Calculated properties

[r²SCAN] tetragonal La3Ni2Ru (P4/mmm): electric field gradient V_zz at Ni = -0.20 ×10²¹ V/m², asymmetry parameter of the electric field gradient at Ni = 0.00, absolute value of eQV_zz/h at the nickel nucleus = 0.800 MHz, position of the highest-frequency peak in the nickel NQR spectrum = 0.400 MHz, electric field gradient V_zz at Ru = 3.00 ×10²¹ V/m², asymmetry parameter of the electric field gradient at Ru = 0.00
[r²SCAN] Sr4MgTe5 (I4/mmm): calculated E_g^dir = 1.978 eV
[MS-PBEl] NbBSe (R-3m), sheet, 1 layer: density of states N(E) averaged over approximately E_F ± 0.2 eV = 0.221 states/eV per atom
[r²SCAN+SOC] tetragonal Zn4SeSPo2 (I-4), under uniaxial strain of +2% in the [110] direction: calculated E_g = 0.39 eV
[r²SCAN+rVV10] rhombohedral Ba2PtSe (R-3m) (remark: without LO-TO splitting): highest-frequency Γ mode without LO–TO splitting = 126 cm-1
[r²SCAN] orthorhombic Co6Ge2Si (Amm2): shear elastic modulus = 83.0 GPa, elastic modulus (E) = 218 GPa, Poisson ratio = 0.31, density = 8.55 g/cm^3, bulk modulus B = 192 GPa, A^U = 0.27
[r²SCAN] Sr2Sc7Hf2In3C3O2 (P4mm), (001) surface: surface energy = 0.37 J/m2
[r²SCAN+rVV10] orthorhombic lanthanum ditelluride (Pma2): distance between nearest tellurium atoms = 3.05 Å, closest La–Te contact distance = 3.27 Å
[WC] monoclinic Rb2Na3Br5 (C2/m), under uniaxial strain of +0.5% in the [001] direction: calculated E_g = 4.00 eV
[r²SCAN] VCoSi (P21/m): mean atomic volume = 11.9 Å^3/atom [measured: VCoSi (Pnma): volume = 12.23 Å³/atom (293 K, diffraction)]
[r²SCAN] tetragonal Sc4Mg3Co (P4/mmm): electric field gradient V_zz at Co = 0.33 ×10²¹ V/m², asymmetry parameter of the electric field gradient at Co = 0.00, absolute value of eQV_zz/h at the cobalt nucleus = 3.38 MHz, position of the highest-frequency peak in the cobalt NQR spectrum = 0.724 MHz
[r²SCAN] zinc-blende SiGe (F-43m), As on Si's site next to P on Si's site, an ordered alloy (remark: As_Si–P_Si(+1) can rearrange into a lower defect; As_Si–P_Si can rearrange into a lower defect): (+1/+2) thermodynamic transition level above the valence band edge = 0.61 eV
[r²SCAN+rVV10 with HSE06 band edges] orthorhombic PbZrO3(001)/orthorhombic SrZrO3(010) heterointerface: valence-band offset (PbZrO3 minus SrZrO3) = 1.01 eV, conduction-band offset (PbZrO3 minus SrZrO3) = -0.762 eV
[r²SCAN+rVV10] P4/nmm Ba2OTe(001) on F-43m GaAs(100): work of separation = 0.504 J/m2, minimum atom–atom distance between film and substrate = 2.68 Å, dipole-induced potential shift at the interface = -1.34 eV
[CHGNet 0.3.0 (machine-learned potential)] orthorhombic tungsten trioxide (Pbcn), under uniaxial strain of +0.5% in the [100] direction: min. optical phonon freq. at Γ (imag. as negative) = 23.10 cm-1
[HSE06] monoclinic BaSnBr6 (C2/m): calculated E_g = 1.80 eV
[r²SCAN] NiAs-type manganese selenide: net magnetic moment μ = 0.00 Bohr magnetons per atom
[r²SCAN] Ca4SbAsO (I4mm) (remark: signs depend on the cell's orientation): r13^el = 0.19 pm/V, r51^el = 0.21 pm/V, r33^el = -0.35 pm/V
[r²SCAN+rVV10] monoclinic Cs3MoSe3 (C2/m): m_e* = 2.30 m0
[r²SCAN] tetragonal SrCaSn6 (P4/mmm): mean Bader atomic volume of strontium = 18.8 Å³, mean Bader atomic volume of calcium = 14.5 Å³, mean Bader atomic volume of tin = 31.2 Å³
[r²SCAN] tetragonal LaInOSe2 (P4/nmm): calculated E_g^dir = 1.21 eV
[PBEsol] trigonal Ga2PSb (P3m1), ordering with P3m1 symmetry, 50% of pairs unlike: relative energy taking the P3m1 atomic ordering with 25% unlike-species pairs as zero = 4.112 meV/atom
[r²SCAN] orthorhombic YPd4Au3 (Pmma): volume-specific absorption cross-section σ_abs/V of a small sphere in H₂O (400–700 nm) = 18 μm²/μm³, volume-specific absorption cross-section σ_abs/V of a small sphere in H₂O (700–1350 nm) = 5.7 μm²/μm³
[r²SCAN] untwinned (type-A) NiSi2(111)/Si(111) heterointerface with As atoms occupying Si sites, 2D concentration of 1.95×10¹⁴ atoms per cm² (remark: the Fermi level reaches a band edge; an idealized interface; this method failed its lab check): Φ_Bn = 0.03 eV, p-type Schottky barrier height = 0.75 eV